Computed values

DFT (PBEsol) run on Hf₂BiP [P6₃/mmc, #194] finished: bulk resistivity at room temperature = 28 μΩ·cm
DFT (PBEsol) run on TiTaW₂ [P4/mmm, #123] finished: bulk resistivity at room temperature = 12 μΩ·cm
DFT (PBEsol) run on L12 YIn₃, external pressure of 6 GPa finished: bulk resistivity at room temperature = 10 μΩ·cm; vs experiment: YIn3 (Pm-3m) at ambient pressure: resistivity 8 μΩ cm (single crystal, 295 K, four-wire resistance)
DFT (r2SCAN) run on ScP [Fm-3m], on the lattice of ScAs (remark: doubtful) finished: bulk resistivity at room temperature = 27 μΩ·cm
DFT (r2SCAN) run on MgZnSn [F-43m, #216] finished: bulk resistivity at room temperature = 15 μΩ·cm
DFT (PBEsol) run on 3R-calcium disilicide [R-3m, #166], -2.4% strain applied along the [1-100] axis finished: bulk resistivity at room temperature = 31 μΩ·cm; vs experiment: unstrained CaSi2 (3-layer polytype, R-3m): resistivity 33.2 μΩ cm (polycrystal, 273 K)
DFT (r2SCAN) run on rock-salt titanium monocarbide [Fm-3m, #225] finished: bulk resistivity at room temperature = 12 μΩ·cm; vs experiment: resistivity 68 μΩ cm (cubic (A1))
DFT (PBEsol) run on TiP-type zirconium monoarsenide, (0001) biaxial strain, ε = -1% (remark: doubtful: the k-mesh, or the interpolation on it, may be too coarse) finished: bulk resistivity at room temperature = 29 μΩ·cm; vs experiment: unstrained ZrAs (P63/mmc): resistivity 393 μΩ cm (powder, 300 K, four-lead)